vdW-DF2 gives C15 ZrV2 a formation enthalpy of 0.04 eV per atom. r2SCAN+U predicts that Ca2MnTiO5 (space group Ima2) has a formation enthalpy of -3.05 eV per atom. r2SCAN+rVV10 gives La5Bi3 (space group P63/mcm) an electric field gradient Vzz at Bi of 13.0 ×10²¹ V/m², an asymmetry parameter of the electric field gradient at Bi of 0.78, an absolute value of eQV_zz/h at the bismuth nucleus of 132 MHz and a highest nuclear quadrupole resonance frequency of bismuth of 20.9 MHz. MACE-MPA-0 (machine-learned potential) gives a (100)-oriented surface of tetragonal yttrium oxide chloride (5.8 Å thick film) a γ_surf of 0.77 J m⁻². r2SCAN predicts that Y2IrO6 (space group P2_1/c) (300 K) has a frequency at 50% cumulative lattice thermal conductivity of 50 cm⁻¹ and a frequency at 90% cumulative lattice thermal conductivity of 151 cm⁻¹. r2SCAN+rVV10 predicts that a (001)-oriented surface of LiNO3·3H2O (space group Cmcm) (top layer a half-occupied layer of Li, then O) has a γ_surf of 0.37 J m⁻². r2SCAN+rVV10 gives C16H12N2OS (space group P-1) a calculated energy band gap of 2.88 eV. r2SCAN+rVV10 predicts that 4H-gallium monoselenide (600 K) has a frequency at 50% cumulative lattice thermal conductivity of 53 cm⁻¹ and a frequency at 90% cumulative lattice thermal conductivity of 102 cm⁻¹. PBEsol gives LuInW2O8 (space group P-3m1) an elastic constant C13 of 18.67 GPa, an elastic constant C33 of 36.53 GPa, an elastic constant C44 of 9.46 GPa, a Voigt-Reuss-Hill Poisson ratio ν_VRH of 0.322, an isotropic aggregate VP of 3.025 km/s and a vt (polycrystal) of 1.549 km/s. HISS predicts that Ruddlesden-Popper distrontium titanate (geometry optimized with r2SCAN) has a calculated direct gap Eg^dir of 4.45 eV. r2SCAN predicts that Nb3NiSi3 (space group C2/m) has a C_abs/V of a small sphere in water (400–700 nm) of 13 μm²/μm³ and a C_abs/V of a small sphere in water (700–1350 nm) of 5.0 μm²/μm³. r2SCAN+U gives Mn9Al2Si8O24(OH)8 (space group P-1) an effective density of states in the valence band at 300 K of 6.2e+20 cm^-3, a spacing between the uppermost valence band and the next one of like spin of 0.13 eV and an energy offset to the valence-band maximum of the other spin channel of 0.13 eV. HSE06+SOC gives n-type conduction in Be2Ge2AsP3 (space group C2) a 600 K Seebeck coefficient when doped to 1e+18 carriers per cubic centimeter of -547 uV/K, a 600 K Seebeck coefficient when doped to 1e+19 carriers per cubic centimeter of -352 uV/K, a 600 K Seebeck coefficient when doped to 1e+20 carriers per cubic centimeter of -177 uV/K and a 600 K Seebeck coefficient when doped to 1e+21 carriers per cubic centimeter of -74 uV/K. HSE06 predicts that A15 V3Au (space group Pm-3n) ((110) biaxial strain, ε = +1.6%) has a volume per atom of 14.3 Å^3/atom. As measured, unstrained V3Au (Pm-3m) has a volume of 15.57 Å³/atom (diffraction). r2SCAN gives La5Ni2Si (space group I4/mcm) a La 5d PDOS per atom integrated over occupied states of 2.3, a lanthanum 5d band centre (filled states only, Fermi level at zero) of -1.67 eV, a La 4f PDOS per atom integrated over occupied states of 0.2, a lanthanum 4f band centre (filled states only, Fermi level at zero) of -1.32 eV, a Ni 3d PDOS per atom integrated over occupied states of 8.8 and a nickel 3d band centre (filled states only, Fermi level at zero) of -1.98 eV. r2SCAN gives Y5Rh2Te (space group I4/mcm) an average interband contribution to Im(ε) in the 800–2500 nm range of 34.